First-principles data

alpha-elemental tin, +4.5% biaxial strain in the (001) plane by LDA (VWN) → N(E) within ~0.2 eV of E_F 0.139 states/eV per atom
KZnSb (No. 187) by PET-MAD-S 1.6 (machine-learned potential) → volume per atom 31 A^3/atom; vs measured: KZnSb (P63/mmc): volume = 31.24 Å³/atom (diffraction)
YLuP₂O₈ (No. 119) by PET-OMAD-S (machine-learned potential) → speed of sound (shear waves, polycrystal) 3.648 km/s, θ_D from the mean sound velocity 531.6 K
CoMnTeO₆ (No. 102) by r²SCAN+U → calculated minimum direct energy gap 0.59 eV
Sr2GaNbO6 (I4/m) by HSE → calculated minimum direct energy gap 4.96 eV; vs measured: band gap = 3.8 eV (powder, diffuse reflectance)
CuBe₂BS₄ (No. 7) by r²SCAN → mass density 3.20 g/cm3, formation energy with respect to competing phases 27 meV atom⁻¹, cohesion energy 4.49 eV per atom
HfNbN2 (P-6m2) by revPBE → calculated bandgap 0.0 eV
K2MnF4 (I4/mmm), (001) surface, 13.1 Å film by GGA-PBEsol → maximum local spin moment 4.107 Bohr magnetons
Li₂BeC (No. 156) by r²SCAN → ⁷Li nuclear quadrupole resonance frequency 0.271 MHz, lithium-7 quadrupolar coupling 0.543 MHz
AlBP₂ (No. 115), -2.25% biaxial strain in the (110) plane by GGA-PBEsol → a 3.465 Å, c 5.097 Å, mass density 2.709 g/cm3, average nearest-neighbor distance 2.093 Å, shortest center-to-vertex distance in the Al coordination polyhedron 2.289 Å, distance from Al to its farthest first-shell neighbor 2.289 Å
NbO2I2 (P-1) by r²SCAN+D4 → net magnetization 0.0 μB/atom
Cr3Si-type V₃Ge by PET-OMAD-S (machine-learned potential) → formation energy from the elements -0.4 eV per atom; vs measured: formation enthalpy = -141.2 kJ/mol (cubic, 298 K)
Bi₃OTe₂ (No. 164) by r²SCAN+rVV10 → formation energy from the elements -0.3 eV per atom
ordered K₀.₅Li₂.₅Sn (No. 166) by r²SCAN → formation energy from the elements -0.3 eV per atom
CdZnS2 (P-4m2) by GGA-PBEsol → a 3.933 Å, c 5.656 Å, mass density 4.592 g/cm3, average nearest-neighbor distance 2.382 Å
U₂BC (No. 11) by r²SCAN (remark: the magnetic order is undecided) → net magnetization 0.0 μB/atom
PtGeO2 (R-3m) by PET-OMat-S (machine-learned potential) → lowest q = 0 optical phonon frequency ν_opt (minus sign if imaginary) 90.15 cm⁻¹
TiNbN₂ (No. 187) by GGA-PBE → formation energy from the elements -1.3 eV per atom
As2Se3 (C2/m) by r²SCAN+rVV10 → volume per atom 24 A^3/atom; vs measured: volume = 23.13 Å³/atom (diffraction)
RuIrAgCu (No. 156) by r²SCAN → N(E) within ~0.2 eV of E_F 0.730 states/eV per atom, average band velocity magnitude at E_F 4.915 10⁵ m/s, VRH shear modulus G 82.40 GPa, VRH Young's modulus 218.1 GPa, single-crystal elastic constant C11 404.3 GPa, single-crystal elastic constant C12 155.8 GPa
indium trifluoride (No. 221) by HSE → calculated bandgap 6.1 eV; vs measured: InF3 (R-3c): band gap = 8.2 eV
LaEuAs (No. 139) by r²SCAN → mass density 6.94 g/cm3, cohesion energy 4.12 eV per atom, DOS at E_F 0.74 per eV per atom
RbAgI₂ (No. 164), at 4 GPa by r²SCAN → volume per atom 33 A^3/atom
chalcopyrite-type NaPN₂ by GW (G0W0 from PBE) → calculated bandgap 6.5 eV
α-Hg₃S₂Cl₂ by a fit to the RPA's screening (on r²SCAN's bands) → inverse screening length 1.25 Å⁻¹
Fe₂SiO₄F (No. 15) by r²SCAN+U → maximum altermagnetic spin splitting 0.72 eV, average altermagnetic spin splitting 0.261 eV, stabilization energy of the best altermagnetic state over the best non-altermagnetic state 8.4 meV per magnetic atom
Ba2BeSi2O7 (P-421m) by r²SCAN → formation energy from the elements -3.1 eV per atom
DyGeBO₅ (No. 144) by GGA-PBEsol (remark: 4f levels left out) → calculated minimum direct energy gap 3.97 eV
Gd₃Al₂C₂N₂ (No. 166) by r²SCAN → net magnetization 0.8 μB/atom
antifluorite dilithium telluride, +2.4% uniaxial strain along [111], other dimensions held by LDA → electron band mass 0.36 m₀
KMn₂GaO₆ (No. 63) by r²SCAN+U → formation energy from the elements -2.0 eV per atom
V₃F₈ (No. 10) by r²SCAN+rVV10 → highest magnetic moment on any atom 1.80 Bohr magnetons, saturation magnetisation μ_0M_s 0.60 T, abs(P(E_F)) 100 %, ferromagnetic stabilization energy relative to the lowest competing magnetic order 5.2 meV per magnetic atom